Calculated properties

| Crystal | Symmetry | Case | Theory | Remark | Result | expt. |
|---|---|---|---|---|---|---|
| AlBe$_2$CuO$_4$ | P$\bar{3}$m1 | temperature: 300, grain: 20 | r2SCAN+U | - | phonon thermal conductivity κ$_{ph}$ in the direction where it is highest, from the Boltzmann equation with r2SCAN+U at 300 K 100.71 W/(m·K); directionally averaged isotopically pure lattice thermal conductivity κ$_{lat}$ at 300 K from the Boltzmann transport equation with r²SCAN+U 87.55 W/(m·K); r2SCAN+U BTE 4ph share of heat-carrying phonon scattering at T = 300 K 6.4 %; Λ$_{50}$ (r2SCAN+U phonon BTE, 300 K) 52.6 nm; a-axis lattice thermal conductivity κ$_{lat}$ at 300 K (r2SCAN+U, phonon BTE) 100.71 W/(m·K); lattice thermal conductivity along the b axis at 300 K (BTE, r2SCAN+U) 100.71 W/(m·K) | - |
| nickel ferrite (NiFe$_2$O$_4$) | P4$_1$22 | temperature: 300 | r2SCAN+U | without scattering by spins | phonon thermal conductivity κ$_{ph}$ in the direction where it is highest, from the Boltzmann equation with r2SCAN+U at 300 K 28.22 W/(m·K); directionally averaged isotopically pure lattice thermal conductivity κ$_{lat}$ at 300 K from the Boltzmann transport equation with r²SCAN+U 27.40 W/(m·K); a-axis lattice thermal conductivity κ$_{lat}$ at 300 K (r2SCAN+U, phonon BTE) 26.64 W/(m·K); lattice thermal conductivity along the b axis at 300 K (BTE, r2SCAN+U) 26.64 W/(m·K); c-axis lattice thermal conductivity at 300 K from the Boltzmann transport equation with r2SCAN+U 28.22 W/(m·K) | NiFe2O4 (Fd-3m): thermal conductivity 12.3 W/(m K) (polycrystal, 93.3% dense, 300 K, laser flash diffusivity); NiFe2O4 (inverse spinel, Fd-3m): thermal conductivity 3.8 W/(m K) (298 K, approximate value) |